DFT results

r2SCAN run on BaLa2Pt9 [R-3m, rhombohedral] finished: bulk modulus = 159 GPa
r2SCAN+U run on LiCrO2 [P-3m1, trigonal] finished: largest atomic moment = 2.39 μB, magnetisation = 0.00 T, lead of parallel spins over the best other order = -82.2 meV per magnetic atom; vs lab value: LiCrO2 (R-3m): ordered moment 2.68 μB (for Cr, neutron diffraction)
PET-MAD-S 1.6 (machine-learned potential) run on Zr6Ti4AgAu [I4/mmm, tetragonal] (remark: without LO-TO splitting) finished: highest zone-center phonon frequency = 210 cm-1
r2SCAN run on Co2HfSi2 [I4/mmm], +2% biaxial strain in the (110) plane finished: lattice constant a = 3.717 Å, lattice constant c = 9.745 Å, density = 8.701 g/cm³, mean distance to the nearest neighbour = 2.361 Å, shortest distance from Hf to its first shell of neighbours = 2.847 Å, longest distance from Hf to its first shell of neighbours = 3.064 Å
r2SCAN run on Y5Sn2Ge2 [Cmce, orthorhombic] finished: unscreened plasma energy of free electrons = 2.46 eV, least unscreened plasma energy over polarisations = 1.78 eV, lowest plasmon = 14.18 eV, sunlight absorbed by an opaque piece = 53 %, daylight through a 10 nm film = 35 %, width of hyperbolic range = 0.00 eV
r2SCAN+rVV10 run on Cs2MoS4 [Pnma] finished: electron mass (along b) = 1.2 m_e, electron mass (along a) = 1.7 m_e, electron mass (along c) = 2.2 m_e
HISS run on NaBiTi2O6 [C2/c] finished: mean electron effective mass = 1.87 m_e
r2SCAN+rVV10 and r2SCAN run on hexagonal Cd(OH)2 finished: electron Frohlich coupling = 1.51, electron polaron binding = 94 meV, electron polaron mass = 0.45 m_e, hole Frohlich coupling = 3.20, hole polaron binding = 205 meV, mean longitudinal polar phonon = 61 meV
rev-vdW-DF2 run on TaPt4Se10 [C2/m] finished: density of states within about 0.4 eV of the Fermi level = 0.393 states/eV per atom
r2SCAN run on Li3NbO4 [Pmn21, orthorhombic] finished: mean on site force constant (Li) = 74 N/m, mean on site force constant (Nb) = 754 N/m, mean on site force constant (O) = 228 N/m
r2SCAN run on CaCu9Zn2 [I41/amd, tetragonal] finished: reflectance (450 nm) = 60 %, reflectance (550 nm) = 69 %, reflectance (633 nm) = 84 %, reflectance (650 nm) = 85 %
PBEsol run on TiVN [P4/mmm], on the lattice of TiTaN finished: theoretical band gap = 0.00 eV